At the r²SCAN level, AlGaPt₄La₂ (space group P3̄m1, No. 164) shows an ε2^inter(3 eV) of 12 and an ε2^inter(5 eV) of 6.9.
At the r²SCAN level, beta-platinum dioxide shows a per-axis rms displacement of Pt atoms from equilibrium at 298 K of 0.045 Å and a per-axis rms displacement of O atoms from equilibrium at 298 K of 0.065 Å.
When MgBaSi (P4/nmm) is measured, the volume is 27.88 Å³/atom (diffraction). According to PBEsol+D3, MgBaSi (space group Pnma, No. 62) has a cell volume per atom of 26.4 Å^3/atom.
According to r2SCAN+U, FeLiRb₂F₆ (space group Fm3̄m, No. 225) has a m*_DOS (electrons) of 30 m_0, an effective density of states in the conduction band at 300 K of 4e+21 cm^-3, an energy offset of the next same-spin conduction band of 0.00 eV, an effective hole mass of 3.3 m_0, a density of states effective mass of holes of 4.8 m_0 and a valence band effective density of states Nv at 300 K of 2.6e+20 cm^-3.
At the r²SCAN level, Al₂In₂Mg₇ (space group C2/m, No. 12) shows an electric field gradient (EFG) Vzz at indium nuclei of 6.29 ×10²¹ V/m², an asymmetry parameter η of the In EFG tensor of 0.24, a modulus of the indium nuclear quadrupole coupling e²Qq/h of 117 MHz, a highest-frequency In NQR line of 19.5 MHz, an electric field gradient (EFG) Vzz at aluminum nuclei of 1.24 ×10²¹ V/m² and an asymmetry parameter η of the Al EFG tensor of 0.10.
At the r²SCAN level, In₃Rh₄Nb (space group I4/mmm, No. 139) shows an intraband plasma frequency of 2.51 eV, a Fermi velocity vF (rms) of 4.34 ×10⁵ m/s, a ρλ of 36.4 ×10⁻¹⁶ Ω m², a ħω_p,min of 2.31 eV, a maximum plasma frequency of 2.60 eV and a best-axis ρλ of 33.6 ×10⁻¹⁶ Ω m².
At the r²SCAN level, FeCaN₃ (space group Pmma, No. 51) shows a number of 3d electrons per iron atom in filled states of 6.4, a Fe 3d-band center vs. EF (occupied states) of -3.05 eV, a number of 2p electrons per nitrogen atom in filled states of 3.7 and a N 2p-band center vs. EF (occupied states) of -5.61 eV.
At the optB88-vdW level, BaClI (space group C2/m, No. 12) (remark: doubtful) shows an effective mass of electrons of 1.12 m_0.
According to r²SCAN, Sc₃MnAg₃S₈ (space group R3̄m, No. 166) has a m*_DOS (electrons) of 2.3 m_0, an effective density of states in the conduction band at 300 K of 8.8e+19 cm^-3, an energy offset of the next same-spin conduction band of 0.54 eV, an effective hole mass of 0.64 m_0, a density of states effective mass of holes of 1.4 m_0 and a valence band effective density of states Nv at 300 K of 4e+19 cm^-3.
At the r²SCAN level, Cs₂AmAs₂O₈ (space group I4₁/amd, No. 141) shows an effective mass of electrons of 9.80 m_0.
According to r2SCAN+rVV10, AmTlS₂ (space group R3̄m, No. 166) has an intraband plasma frequency of 1.58 eV, a Fermi velocity vF (rms) of 2.40 ×10⁵ m/s, a ρλ of 48.6 ×10⁻¹⁶ Ω m², a ħω_p,min of 0.08 eV, a maximum plasma frequency of 1.93 eV and a best-axis ρλ of 32.4 ×10⁻¹⁶ Ω m².
According to r²SCAN, InZn₅Ba₅ (space group P6̄m2, No. 187) has a spectral extent of optical hyperbolicity of 0.00 eV and an avg. Im ε_inter for λ from 800 to 2500 nm of 32.
According to r2SCAN+SOC, hole transport in tungsten trioxide (space group P4/nmm, No. 129) (remark: The undoped crystal's own electrons and holes change the coefficient by 10 μV/K or more up to 10¹⁸ per cm³ at 600 K and up to 10¹⁹ at 900 K, and the second set's often at heavier doping and lower temperature too. Those values, of which some even have their sign reversed, hang on the gap, and on giving electrons and holes the same relaxation time. r2SCAN usually makes a gap too narrow. HSE06 gives these bands a gap of 1.70 eV) has a thermoelectric power (TEP) at 600 K with doping of 1e+18 per cubic centimetre of 708 uV/K, a thermoelectric power (TEP) at 600 K with doping of 1e+19 per cubic centimetre of 522 uV/K, a thermoelectric power (TEP) at 600 K with doping of 1e+20 per cubic centimetre of 324 uV/K and a thermoelectric power (TEP) at 600 K with doping of 1e+21 per cubic centimetre of 130 uV/K.
According to r²SCAN, the Au₂Sc (101) surface (space group I4/mmm, No. 139) (terminated by Au over Sc) has a surface energy σ of 1.70 J m⁻².
According to r²SCAN, Li₂U₃O₂₀P₄ (space group P1̄, No. 2) has a number of 6d electrons per uranium atom in filled states of 1.7, a band center ε_6d − E_VBM of occupied U states of -3.23 eV, a number of 5f electrons per uranium atom in filled states of 2.6, a band center ε_5f − E_VBM of occupied U states of -1.53 eV, a number of 3p electrons per phosphorus atom in filled states of 1.1 and a band center ε_3p − E_VBM of occupied P states of -5.17 eV.
According to r2SCAN+rVV10, Ti3VTe6 (space group R-3) has an absolute local spin moment on V including SOC of 2.34 μB and a spin contribution to the total magnetic moment with SOC of 4.80 μB per formula unit.
According to r²SCAN, Fe3C (space group P6322) has an ε2^inter(0.5 eV) of 58, an ε2^inter(0.75 eV) of 42, an ε2^inter(1 eV) of 35, an ε2^inter(1.25 eV) of 29, an ε2^inter(1.5 eV) of 26 and an ε2^inter(2 eV) of 22.
According to r2SCAN+rVV10, the Bi₂La₃Te (112̄0) surface (space group P3̄m1, No. 164) (9.2 Å thick film) has a vacuum work function of 3.23 eV.
At the r²SCAN level, the (010) surface of RuPS (space group P21/c) (ending in PS over 2 Ru) shows an occupied surface-state energy relative to the VBM of 0.39 eV and an isotropic surface stress f (tensile positive) of 0.4 N/m.
According to r²SCAN, ScFeGe3 (space group Pbcm) has an electric field gradient (EFG) Vzz at scandium nuclei of 0.87 ×10²¹ V/m², an asymmetry parameter η of the Sc EFG tensor of 0.79, a modulus of the scandium nuclear quadrupole coupling e²Qq/h of 4.65 MHz, a highest-frequency Sc NQR line of 0.930 MHz, an electric field gradient (EFG) Vzz at iron nuclei of -2.66 ×10²¹ V/m² and an asymmetry parameter η of the Fe EFG tensor of 0.92.
At the r²SCAN level, Sr2PtCu3As4 (space group P-4m2) shows a product of resistivity and electron mean free path along the least favourable axis of 31.1 ×10⁻¹⁶ Ω m².
According to r2SCAN+rVV10, AuBaSe₃ (space group P2₁/m, No. 11) has a luminous transmittance T_lum for a 10 nm thin film of 66 %, a spectral extent of optical hyperbolicity of 1.63 eV and an avg. Im ε_inter for λ from 800 to 2500 nm of 2.3.
At the PET-OMAD-S (machine-learned potential) level, SrZrPd2 (space group P4/mmm) shows a compression modulus of 74 GPa.
According to r2SCAN+U, CoSiF6 (space group R-3) has an antiferromagnetic-to-paramagnetic transition temperature of 1.6 K, a magnetic transition temperature (MFA) of 2.1 K, a Curie-Weiss temperature θCW of -1.5 K, a spin-wave bandwidth of 0.38 meV, a maximum spin wave speed c_max of 0.20 km/s and a lowest magnon propagation speed of 0.11 km/s.